DFT results

1. tetragonal Al2VO4 (P4_122, tetragonal): DFT (r2SCAN) calculated VBM–CBM gap 1.94 eV
2. Mg4La2PtCu (Amm2), (010) surface, 4.3 Å film: hybrid DFT (HSE06) calculated VBM–CBM gap 0.00 eV
3. InAlP2 (R3m): M11 calculated VBM–CBM gap 6.79 eV [lab value: In0.5Al0.5P (zincblende random alloy, F-43m): smallest direct gap 2.6 eV (film, low-temperature optical absorption)]
4. TiCo3H (Pm-3m): hybrid DFT (HSE06) calculated VBM–CBM gap 0.00 eV
5. monoclinic Mg2CoN2 (C2/m, monoclinic): hybrid DFT (HSE06) calculated VBM–CBM gap 2.22 eV
6. rhombohedral pentasilver orthoperiodate (Ag5IO6) (R-3c, rhombohedral): vdW-DF2 calculated VBM–CBM gap 0.00 eV [lab value: band gap 1.4 eV (optical)]
7. monoclinic Zn3Mo2O9 (P2_1/m, monoclinic): DD-r2SCANH with spin-orbit coupling calculated VBM–CBM gap 5.85 eV
8. tetragonal Ca3AgAu4 (P4/mmm, tetragonal): DFT (r2SCAN) calculated VBM–CBM gap 0.00 eV
9. tetragonal Ba2ScAgO4 (P4/mmm, tetragonal): HSEsol calculated VBM–CBM gap 3.15 eV
10. orthorhombic Na3TlAt4 (Cmmm, orthorhombic): hybrid DFT (HSE06) calculated VBM–CBM gap 3.15 eV
11. tetragonal Ag11Mo(PO4)4 (I-4, tetragonal): hybrid DFT (HSE06) calculated VBM–CBM gap 0.00 eV
12. cubic Ti4O3N (Pm-3m, cubic): DFT (r2SCAN) calculated VBM–CBM gap 0.00 eV
13. Al7P2As5 (R3m): hybrid DFT (HSE06) calculated VBM–CBM gap 2.08 eV
14. C6H11N7O4 (P-1): hybrid DFT (HSE06) calculated VBM–CBM gap 3.71 eV
15. Sr2AgSbO6 (I4/m): hybrid DFT (HSE06) calculated VBM–CBM gap 2.23 eV
16. rhombohedral CuGeAsS (R3m, rhombohedral), (11-20) surface, 7.6 Å film: HSE12s calculated VBM–CBM gap 1.09 eV
17. triclinic NaBaP3O9 (P-1, triclinic): hybrid DFT (HSE06) calculated VBM–CBM gap 7.47 eV
18. Tl2Ga2SSe3 (R3m): r2SCAN0+SOC calculated VBM–CBM gap 1.39 eV
19. tetragonal VRhPtZn (P4mm, tetragonal): DFT (r2SCAN) calculated VBM–CBM gap 0.00 eV
20. monoclinic Sc4Te3S4 (C2/m, monoclinic), on the lattice of Y4Te3S4: hybrid DFT (HSE06) (remark: doubtful: a control may not isolate what it is meant to, or may not be quite as described) calculated VBM–CBM gap 1.32 eV
21. Mg3ZnSn2O8 (P-3m1): hybrid DFT (HSE06) calculated VBM–CBM gap 3.25 eV
22. Zn2ZrON2 (P63mc): hybrid DFT (HSE06) calculated VBM–CBM gap 2.75 eV
23. monoclinic iron(III) oxyfluoride (FeOF) (P2_1, monoclinic): hybrid DFT (HSE06) calculated VBM–CBM gap 3.53 eV
24. orthorhombic MgTeO4 (Pnc2, orthorhombic): hybrid DFT (HSE06) calculated VBM–CBM gap 3.33 eV